Computed values

| Crystal | Space group | System | Functional | Remark | Mean atomic volume [A^3/atom] | observed |
|---|---|---|---|---|---|---|
| AgAuTe4 | P2/c | - | vdW-DF-cx | - | 27 | volume 27.81 Å³/atom (diffraction) |
| VPd3Pt4 | C2/m | - | r2SCAN meta-GGA | - | 15 | - |
| Y4SiN3 | P63/mmc | - | r2SCAN meta-GGA | - | 17 | - |
| Rb2HfP2O8 | P-3 | - | r2SCAN meta-GGA | - | 17 | - |
| Ca2CdP2 | Cmc21 | - | r2SCAN meta-GGA | - | 24 | volume 23.95 Å³/atom (296 K, diffraction) |
| Ni3In2Sn | P6/mmm | - | r²SCAN+SOC | - | 17 | - |
| Mn3YBa4O12 | R-3m | - | r2SCAN meta-GGA | - | 14 | - |
| ordered SnS0.5Se0.125Te0.375 | C2/m | uniaxial strain ε = +1% along [001] | r2SCAN meta-GGA | - | 28 | - |
| CuPd2Ca2 | Immm | - | r2SCAN meta-GGA | - | 21 | - |
| NbRb3O8 | I-42m | - | r2SCAN meta-GGA | - | 17 | - |
| VSr2Br6 | C2/m | - | r²SCAN+U+rVV10 | - | 31 | - |
| NiMnF6 | R-3 | - | DFT (PBEsol) | - | 12 | - |
| ScAs3S6 | R3 | - | r²SCAN+rVV10 | - | 26 | - |
| AlPd2La | P6_3/mmc | - | SevenNet-l3i5 (machine-learned potential) | - | 21 | - |
| Mo2WTaN4 | P-3m1 | 3 GPa | r²SCAN+SOC | - | 10 | - |
| CdCa2PSb | Cmc2_1 | uniaxial strain ε = +0.5% along [100] | PET-OMat-S+D3(BJ) (machine-learned potential) | - | 26 | - |
| In2AuPd | P4/mmm | 10 GPa | SevenNet-l3i5 (machine-learned potential) | doubtful: it relaxed to a cell whose proportions differ from the given one's by over 8% | 18 | - |
| In2Au4SbBi | Fmmm | - | PET-MAD-S 1.6 (machine-learned potential) | - | 24 | - |
| TlLaBr4 | C2/c | - | r²SCAN+rVV10 | - | 40 | - |
| PbSiO4 | P222_1 | - | HSE06 hybrid DFT | - | 18 | - |
| Ta2Ba3Se9 | P2_1/c | - | r²SCAN+rVV10 | - | 28 | volume 28.37 Å³/atom (273 K, diffraction) |
| WC-type RuB | - | - | r2SCAN meta-GGA | - | 10 | - |
| Ti2NiSi2 | P4/mbm | - | MACE-MPA-0 (machine-learned potential) | - | 14 | - |
| AgZnNbO4 | I-4 | +0.75% biaxial strain in the (001) plane | r2SCAN meta-GGA | - | 17 | - |
| V2Rh3Ir3 | Pmmm | - | r2SCAN meta-GGA | - | 14 | - |
| TiBaS3 | R-3c | - | r²SCAN+D3(BJ)-ATM | - | 22 | TiBaS3 (P63/mmc): volume 22.92 Å³/atom (diffraction) |
| InAg8 | I4/mmm | - | DFT (PBEsol) | - | 17 | - |
| Ti10C9 | C2/c | - | r2SCAN meta-GGA | - | 11 | - |
| Sn2HgNiLi4 | P-4m2 | - | r2SCAN meta-GGA | - | 17 | - |
| V2GeC MAX phase | - | - | r²SCAN-L | - | 12 | - |
| Ga5IrCa | P4/mmm | - | r2SCAN meta-GGA | - | 18 | - |
| gibbsite Al(OH)3 | P21/c | - | r²SCAN+rVV10 | - | 7 | volume 7.54 Å³/atom (diffraction) |